{"formula": "orthorhombic La2AuZn", "sg": "Pmma", "xc": "r2SCAN meta-GGA", "crystal density [g/cm^3]": 8.41}
{"formula": "monoclinic HgPtCl6", "sg": "C2/m", "case": "under uniaxial strain of -3% in the [001] direction", "xc": "HSE06+D3", "lowest zone-center optical phonon frequency (negative if imaginary) [1/cm]": 37.81}
{"formula": "Na3H5Se4O16", "sg": "P-1", "case": "electrons", "xc": "HSE06+SOC", "peak thermoelectric power factor per relaxation time at 300 K [×10¹⁰ W/(m K² s)]": 3.2, "peak thermoelectric power factor per relaxation time at 600 K [×10¹⁰ W/(m K² s)]": 8.7, "peak thermoelectric power factor per relaxation time at 900 K [×10¹⁰ W/(m K² s)]": 15}
{"formula": "LiIn3F6", "sg": "Fm-3m", "xc": "r2SCAN meta-GGA", "calculated band gap [eV]": 3.05}
{"formula": "monoclinic CaSb2S4", "sg": "C2", "xc": "r²SCAN and r²SCAN+rVV10", "n_b": 2.397, "refractive index for light polarized at θ = 38° from z and φ = 180° from x": 2.812, "refractive index for light polarized at θ = 52° from z and φ = 0° from x": 2.823}
{"formula": "monoclinic RbAuGeS3", "sg": "C2/m", "xc": "r²SCAN+rVV10", "calculated band gap [eV]": 1.81}
{"formula": "hexagonal ZrAuGa(10-10) surface", "sg": "P-6m2", "case": "Ga-terminated, with Zr beneath", "xc": "r2SCAN meta-GGA", "WF [eV]": 4.84}
{"formula": "triclinic Ba3Pb2TeO9", "sg": "P-1", "xc": "r2SCAN meta-GGA", "hull distance [meV atom⁻¹]": 2, "atomization energy per atom [eV per atom]": 4.68, "crystal density [g/cm^3]": 7.54, "formation energy with SOC [eV per atom]": -1.998}
{"formula": "triclinic InSnSe3", "sg": "P-1", "xc": "r²SCAN+rVV10", "nearest-neighbour bond length d(Sn–Se) [Å]": 2.68, "nearest-neighbour bond length d(In–Se) [Å]": 2.69}
{"formula": "rhombohedral Al2NP(11-20) surface", "sg": "R3m", "case": "thickness t = 6.9 Å", "xc": "GGA-PBEsol", "surface ionization energy [eV]": 5.27}
{"formula": "rhombohedral MnPdTe2", "sg": "R3m", "xc": "r²SCAN+SOC", "Pd orbital moment for magnetization along the c axis [μB]": 0.008}
{"formula": "hexagonal NdAuSn", "sg": "P6_3mc", "xc": "r2SCAN meta-GGA", "plasma frequency ω_p [eV]": 1.42, "rms band velocity at the Fermi level [×10⁵ m/s]": 3.35, "product of resistivity and mean free path [×10⁻¹⁶ Ω m²]": 134, "minimum plasma frequency [eV]": 0.94, "maximum plasma energy ħω_p [eV]": 1.61, "ρλ product along the best axis [×10⁻¹⁶ Ω m²]": 123}
{"formula": "K3Mn(CO3)(PO4)", "sg": "P21/m", "xc": "r²SCAN+U shifted to the HSE06 gap", "direct absorption onset at α = 1 μm⁻¹ [eV]": 6.27, "calculated E_onset − E_g [eV]": 1.16, "direct absorption onset at α = 10 μm⁻¹ [eV]": 7.35, "direct absorption coefficient at 589 nm [per μm]": 0.00, "theoretical maximum power conversion efficiency of a 0.5 μm thick solar cell from direct absorption [%]": 0.0}
{"formula": "skutterudite RhSb3", "expt.": "formation enthalpy -140 kJ/mol (by direct synthesis calorimetry)", "xc": "HSE06 hybrid DFT", "E_form [eV per atom]": -0.57}
{"formula": "monoclinic ScAgS2O8", "sg": "C2/m", "xc": "TPSS", "calculated lowest direct band-gap energy E_dir [eV]": 3.253}
{"formula": "half-Heusler HfRhSb", "case": "free holes", "xc": "r²SCAN+SOC", "remark": "The undoped crystal's own electrons and holes change the coefficient by 10 μV/K or more up to 10¹⁸ per cm³ at 900 K, and the second set's often at heavier doping and lower temperature too. Those values hang on the gap, and on giving electrons and holes the same relaxation time. HSE06 gives these bands a gap of 1.44 eV", "thermopower at 900 K for a doping level of 1e+18 cm⁻³ [uV/K]": 668, "thermopower at 900 K for a doping level of 1e+19 cm⁻³ [uV/K]": 500, "thermopower at 900 K for a doping level of 1e+20 cm⁻³ [uV/K]": 305, "thermopower at 900 K for a doping level of 1e+21 cm⁻³ [uV/K]": 132}